| Compound | Symmetry | Case | Theory | Result | expt. |
|---|---|---|---|---|---|
| Eu3Ga2P4 | C2/c, No. 15 | - | r2SCAN | color coordinate L* 64; CIE a* -1; b* coordinate in CIELAB colour space -5; CIE 1976 a,b chroma 5 | - |
| La2ZrS5 | Pnma, No. 62 | - | BEEF-vdW | unit-cell edge length a 11.632 Å; cell length b 8.239 Å; cell parameter along the c axis 7.477 Å | a = 11.478, b = 8.201, c = 7.38 Å (100 K, diffraction, on the paper's own axes) |
| KAsF4 | C2, No. 5 | under biaxial strain of +0.75% in the (001) plane | r2SCAN+D3(BJ)-ATM | mean atomic volume 16.8 Å^3/atom | - |
| SrCu3In3 | Pmmn, No. 59 | - | r2SCAN | bulk resistivity times mean free path along the axis where the product is largest 27.5 ×10⁻¹⁶ Ω m² | - |